DFT results

| crystal | symmetry | system | method | remark | result | experiment |
|---|---|---|---|---|---|---|
| Sr₂BaNa₃Sb₃ | Amm2 | - | r²SCAN+rVV10 | - | u_rms(Na) along a at 298 K 0.132 Å; RMS atomic displacement (Na, b axis, 298 K) 0.136 Å; rms thermal displacement of Na atoms parallel to c at 298 K 0.137 Å; u_rms(Ba) along a at 298 K 0.106 Å; RMS atomic displacement (Ba, b axis, 298 K) 0.105 Å; rms thermal displacement of Ba atoms parallel to c at 298 K 0.124 Å | - |
| VMoO5 | P1 | - | r²SCAN+U+rVV10 shifted to the HSE06 gap | - | refractive index n at 43° from [100] (λ = 589 nm) 2.41; refractive index at 589 nm at 46° to the c axis 2.48; refractive index for 589 nm light polarised at an angle of 20° to the b-axis 3.23 | - |
| Al₄P₆S₁₈ | C2 | conduction-band electrons | HSE06 + SOC | - | S at carrier concentration 1e+18 cm⁻³ and T = 900 K -698 μV/K; S at carrier concentration 1e+19 cm⁻³ and T = 900 K -500 μV/K; S at carrier concentration 1e+20 cm⁻³ and T = 900 K -304 μV/K; S at carrier concentration 1e+21 cm⁻³ and T = 900 K -123 μV/K | - |
| Ga₂CuAsS₂ | I4̄m2 | - | DFT-PBEsol | - | heat of formation -0.48 eV/atom | - |
| C₁₈H₃₆B₂₀Cu₂ | P1̄ | - | r²SCAN+rVV10 | - | copper electric field gradient (V_zz) -11.2 ×10²¹ V/m²; η_Q(Cu) 0.14; unsigned quadrupole coupling constant (QCC) of Cu 59.3 MHz; maximum copper nuclear quadrupole resonance (NQR) frequency 29.8 MHz | - |
| HgGeS | P3m1 | - | r²SCAN+rVV10 | - | germanium electric field gradient (V_zz) -9.37 ×10²¹ V/m²; η_Q(Ge) 0.00; unsigned quadrupole coupling constant (QCC) of Ge 44.4 MHz; maximum germanium nuclear quadrupole resonance (NQR) frequency 7.40 MHz; sulfur electric field gradient (V_zz) -2.39 ×10²¹ V/m²; η_Q(S) 0.00 | - |
| Mo2FeB2 | P4/mbm | - | DFT (r2SCAN) | - | volume 10.5 Å³ per atom | volume 10.60 Å³/atom (diffraction) |
| TaZr₂Ge₂ | P4/mbm | neutral Zr vacancy (V_Zr), 40-atom simulation cell, with respect to the elemental phases | hybrid DFT (HSE06) | doubtful: it includes the strain energy of another functional's geometry | formation enthalpy 4.47 eV | - |
| NbAu₃Te₄ | P4̄3m | I at the Te position (I_Te) | r²SCAN+rVV10 with HSE06 band edges | - | unpaired-electron count n_unp at a net charge of +1 0.00; unpaired-electron count n_unp at a net charge of 0 1 | - |
| CrTlF₄ | C2/c | - | r²SCAN+U | - | Cr spin moment magnitude (with SOC) 2.37 μB | - |
| Ga₆Cu₆La | Immm | - | DFT (r2SCAN) | - | ε_2^inter(0.5 eV) 66; ε_2^inter(0.75 eV) 39; ε_2^inter(1 eV) 32; ε_2^inter(1.25 eV) 34; ε_2^inter(1.5 eV) 30; ε_2^inter(2 eV) 32 | - |
| NaCo(SO4)2 | C2/m | - | r²SCAN+U | - | CBM effective mass 5.10 mₑ | - |
| Ir₂Co | Cmcm | - | DFT (r2SCAN) | - | smallest cobalt–cobalt separation d_min 2.58 Å; minimum Co–Ir interatomic distance 2.61 Å; smallest iridium–iridium separation d_min 2.63 Å | - |
| MgCaGe₂O₆ | C2/c | for T = 600 K | DFT (r2SCAN) | - | lattice thermal conductivity along the a axis within a single 100 nm grain 2.4 W/(m·K); lattice thermal conductivity along the b axis within a single 100 nm grain 2.1 W/(m·K); c-axis lattice thermal conductivity of a single 100 nm grain 3.4 W/(m·K) | - |
| ScDySb | P4/nmm | - | r²SCAN+rVV10 | - | orbital-resolved DOS at E_F for Dy 5d (eV⁻¹ per Dy atom) 0.79; orbital-resolved DOS at E_F for Sc 3d (eV⁻¹ per Sc atom) 0.86; orbital-resolved DOS at E_F for Sb 5s (eV⁻¹ per Sb atom) 0.006; orbital-resolved DOS at E_F for Sb 5p (eV⁻¹ per Sb atom) 0.087 | - |
| Pd₃Ba₂Ge₅ | Ibam | - | DFT (r2SCAN) | - | computed bandgap 0.00 eV | - |
| CrLiKO₄ | I4̄ | (001) biaxial strain, ε = -1% | DFT (LDA) | - | computed bandgap 3.09 eV | - |
| AgMnZr₂ | P4/mmm | under an applied pressure of 7.5 GPa | DFT (r2SCAN) | - | computed bandgap 0.00 eV | - |
| Ga₄Rh₅W | P4/mmm | - | DFT (r2SCAN) | - | real dielectric function ε_1(633 nm) 0.44; imaginary part of the dielectric constant at a wavelength of 633 nm 19 | - |
| Ag₄Cu₃ | I4/mmm | - | DFT (r2SCAN) | - | average Bader volume per Cu atom 12.3 Å^3; average Bader volume per Ag atom 16.7 Å^3 | - |
| NbMo7 | P4/mmm | - | DFT (r2SCAN) | - | niobium electric field gradient (V_zz) 0.37 ×10²¹ V/m²; η_Q(Nb) 0.00; unsigned quadrupole coupling constant (QCC) of Nb 2.89 MHz; maximum niobium nuclear quadrupole resonance (NQR) frequency 0.482 MHz | - |
| Nb₂WC₃ | Amm2 | - | PET-OMat-S (machine-learned potential) | - | bulk modulus 308 GPa | - |
| spinel Ti₂LiO₄ | - | - | r²SCANh | - | magnetization M 0.14 Bohr magnetons per atom | - |
| glassy Si₄N₂O₅ | - | Pt at the Si position (Pt_Si) | hybrid DFT (HSE06) | this method missed its lab check in oxides; a learned potential made the glass; HSE06 spreads holes too much in silica; only 3 of 6 sites gave a value | standard deviation over sites of the vertical charge transition level above the VBM, charge +1 to 0 0.75 eV; standard deviation over sites of the vertical charge transition level above the VBM, charge -1 to 0 0.56 eV | - |